When L12 Ni3Co (space group Pm-3m) is calculated with PBEsol+DMFT, the electronic specific-heat coefficient γ is 112.60 mJ/(mol K²).

We ran r²SCAN on Dy2Be2GeO7 (space group P-421m) and found that its vibrational entropy at 50 K is 12 J/(mol K), its vibrational entropy at 100 K is 47 J/(mol K), its vibrational entropy at 200 K is 126 J/(mol K), its vibrational entropy at 298 K is 197 J/(mol K), its vibrational entropy at 600 K is 364 J/(mol K) and its vibrational entropy at 1000 K is 505 J/(mol K).

We ran r²SCAN on La3Ga5SiO14 (space group P3) and found that its molar heat capacity at constant volume at 50 K is 83 J/(mol K), its molar heat capacity at constant volume at 100 K is 198 J/(mol K), its molar heat capacity at constant volume at 200 K is 350 J/(mol K), its molar heat capacity at constant volume at 298 K is 432 J/(mol K), its molar heat capacity at constant volume at 600 K is 527 J/(mol K) and its molar heat capacity at constant volume at 1000 K is 557 J/(mol K). Measurements on La3Ga5SiO14 (P321) find a heat capacity of 457.9 J/(mol K) (single crystal, 300 K).

We ran r²SCAN on ZnTi(SO4)3 (space group R3c) and found that its molar heat capacity at constant volume at 50 K is 53 J/(mol K), its molar heat capacity at constant volume at 100 K is 122 J/(mol K), its molar heat capacity at constant volume at 200 K is 212 J/(mol K), its molar heat capacity at constant volume at 298 K is 272 J/(mol K), its molar heat capacity at constant volume at 600 K is 360 J/(mol K) and its molar heat capacity at constant volume at 1000 K is 398 J/(mol K).

We ran r²SCAN on Rh3PdZn4 (space group P4/mmm) and found that its hull distance is 1 meV atom⁻¹, its crystal binding energy relative to isolated atoms is 3.79 eV per atom, its electronic density of states at the Fermi level N(E_F) is 0.37 per eV per atom, its bare electronic specific heat coefficient γ is 6.96 mJ/(mol K²) and its volumetric mass density is 10.45 g/cm³.

When MnRh2Al3 (space group P4/mmm) is calculated with r²SCAN, the hull distance is 24 meV atom⁻¹, the crystal binding energy relative to isolated atoms is 5.01 eV per atom, the electronic density of states at the Fermi level N(E_F) is 0.24 per eV per atom, the bare electronic specific heat coefficient γ is 3.42 mJ/(mol K²) and the volumetric mass density is 7.08 g/cm³.

When TcBe22 (space group Fd-3m) is calculated with r²SCAN, the vibrational entropy at 50 K is 2 J/(mol K), the vibrational entropy at 100 K is 21 J/(mol K), the vibrational entropy at 200 K is 115 J/(mol K), the vibrational entropy at 298 K is 237 J/(mol K), the vibrational entropy at 600 K is 547 J/(mol K) and the vibrational entropy at 1000 K is 819 J/(mol K).

When EuRh3Ge7 (space group R-3c) is calculated with r²SCAN, the hull distance is 25 meV atom⁻¹, the crystal binding energy relative to isolated atoms is 4.64 eV per atom, the electronic density of states at the Fermi level N(E_F) is 0.41 per eV per atom, the bare electronic specific heat coefficient γ is 10.6 mJ/(mol K²) and the volumetric mass density is 8.60 g/cm³.